Simulation summary

SrLaGe3 in I-42d / DFT (r2SCAN) / V/N 27 Å³/atom
CuV2O6 in C2/c / DFT (r2SCAN) / V/N 13 Å³/atom
Zr5S4 in I4/m, at a pressure of 20 GPa / DFT (PBEsol) / V/N 17 Å³/atom
delafossite AgAlO2 in R-3m, [11-20] axis strained uniaxially by +1.5% / DFT (r2SCAN) / V/N 11 Å³/atom [lab value: unstrained AgAlO2 (P63/mmc): volume = 11.09 Å³/atom (diffraction)]
K3RuNb2O6(BO3)2 in Ima2 / DFT (r2SCAN) / V/N 13 Å³/atom
Ca5MgIn6 in Immm / DFT (r2SCAN) / V/N 27 Å³/atom
Sr2RuAlSe6 in Fm-3m / DFT (PBEsol) / V/N 24 Å³/atom
CdVPd2 in P4/mmm / DFT (PBEsol) / V/N 15 Å³/atom
AuGeP in R3m / DFT (r2SCAN) / V/N 22 Å³/atom
MoPtSi in Pnma / DFT (r2SCAN) / V/N 14 Å³/atom
Sr2Cu2HfS5 in C2/m / DFT (r2SCAN) / V/N 21 Å³/atom
CuSiO3 in Pmma / r2SCAN+rVV10 / V/N 11 Å³/atom [lab value: CuSiO3 (R-3): volume = 15.50 Å³/atom (diffraction)]
BaGa2Se2Te2 in Cccm / DFT (r2SCAN) / V/N 33 Å³/atom
Sc2BiSe in P-6m2 / DFT (r2SCAN) / V/N 24 Å³/atom
HgS in R3m / hybrid DFT (HSE06) / V/N 26 Å³/atom [lab value: HgS (F-43m): volume = 25.05 Å³/atom (diffraction)]
CaPt2Ge in Cmcm / DFT (r2SCAN) / V/N 18 Å³/atom
Rb3Ge2Br7 in P21/c / r2SCAN+rVV10 / V/N 34 Å³/atom [lab value: volume = 34.77 Å³/atom (diffraction)]
Ti3Sn in Pm-3n / DFT (r2SCAN) / V/N 18 Å³/atom
ordered Ga0.4Al0.6N in I4/mmm, at a pressure of 8 GPa / DFT (r2SCAN) / V/N 8 Å³/atom
Mg2Pd5Ag2Au3 in C2/m / DFT (PBEsol) / V/N 16 Å³/atom
Zn2Ag2Al in I4/mmm / DFT (r2SCAN) / V/N 16 Å³/atom
K2LiCaI5 in Cmc2_1 / r2SCAN+rVV10 / V/N 38 Å³/atom
CrTe2 in Pnnm, biaxially strained by -1% in the (001) plane / DFT (r2SCAN) (remark: not the ground state) / V/N 25 Å³/atom
NiRhPt2 in Cmmm / DFT (r2SCAN) / V/N 14 Å³/atom